| Formula | Space group | Case | Functional | Result | measured |
|---|---|---|---|---|---|
| monoclinic La2(HPO3)3·H2O | #15 | (100) facet, HO termination above H, from the bulk band edges | r²SCAN | surface ionization energy 7.79 eV | - |
| rhombohedral Al3GaMg2O8 | #166 | - | r²SCAN0 | volume 9.5 Å³ per atom | - |
| tetragonal Ni3Si3Y | #139 | - | r²SCAN | mean interband ε2 from 800 to 2500 nm 22 | - |
| cubic CoGeIrSc | #216 | - | SCAN | density of states within about 0.2 eV of the Fermi level 0.294 states/eV per atom; mean Fermi velocity 5.278 10⁵ m/s; spin polarisation near the Fermi level 74.72 %; largest spin moment on one atom 1.383 μB | - |
| rhombohedral ordered BaTe0.5Se0.5 | #166 | (10-14) facet, Ba2TeSe termination above Ba2TeSe, from the bulk band edges | r²SCAN+rVV10 | surface ionization energy 4.49 eV | - |
| Pd4Pt7Cu | P-3m1 | - | r²SCAN | mean Bader charge (Pd) 0.10 e; mean Bader charge (Pt) -0.11 e; mean Bader charge (Cu) 0.37 e | - |
| orthorhombic Al6Cu6Pu | #71 | - | r²SCAN | resistivity times mean free path along worst axis 24.6 ×10⁻¹⁶ Ω m² | - |
| Mg2TaAlB8 | P6/mmm | - | r²SCAN | mean Bader basin volume (Mg) 5.0 Å³; mean Bader basin volume (Ta) 11.4 Å³; mean Bader basin volume (Al) 4.0 Å³; mean Bader basin volume (B) 10.5 Å³ | - |
| rhombohedral Co15Ga2Sm2 | #166 | - | r²SCAN | plasma frequency 3.17 eV; rms Fermi velocity 2.75 ×10⁵ m/s; resistivity times mean free path 17.9 ×10⁻¹⁶ Ω m²; lowest plasma frequency 2.96 eV; highest plasma frequency 3.55 eV; resistivity times mean free path along best axis 16.3 ×10⁻¹⁶ Ω m² | - |
| La4Ru | I41/amd | (101) surface | r²SCAN | surface energy 0.65 J/m² | - |
| AcPtGe3 | I4mm | - | r²SCAN+rVV10 | magnetic moment 0.00 μB per atom | - |
| orthorhombic AlC4Sc3 | #71 | - | r²SCAN | resistivity times mean free path along worst axis 27.0 ×10⁻¹⁶ Ω m² | - |
| monoclinic HfO2 | #14 | - | r²SCAN | volume 11.5 Å³ per atom | volume = 11.53 Å³/atom (diffraction) |
| Au2Ag6As | Immm | on the lattice of Au2Ag6Sb | r²SCAN+SOC | computed band gap 0.00 eV | - |
| trigonal Ge3SeTe2 | #164 | negative charge carriers (e⁻) | HSE06+SOC | highest power factor over relaxation time (with a coefficient of at least 100 microvolt per K, 300 K) 71 ×10¹⁰ W/(m K² s) | - |
| monoclinic ordered PtSe1.8Te0.2 | #8 | - | r²SCAN+D3(BJ) | volume 21.3 Å³ per atom | - |